Bi1 Li3 O4 (I-43m); PBEsol; volume: 10.2 Å³/atom
Cd1 Mg1 S4 Zn2 (Amm2); r2SCAN; volume: 22.8 Å³/atom
Ac2 O6 Os1 (P2_1/c); r2SCAN+rVV10; volume: 15.6 Å³/atom
Sc3SiSe2 (C2/c); r2SCAN; volume: 20.6 Å³/atom
Ge1 S6 W2 (C2); r2SCAN+rVV10; volume: 20.2 Å³/atom
Cr3Si-type trimolybdenum silicide; r2SCAN; volume: 14.6 Å³/atom [expt.: volume 14.58 Å³/atom (diffraction)]
Ag8 F32 K5 Tb1 (P422); HSE06; volume: 17.1 Å³/atom
In1 Li1 Pd1 Zr1 (P-43m); r2SCAN; volume: 17.6 Å³/atom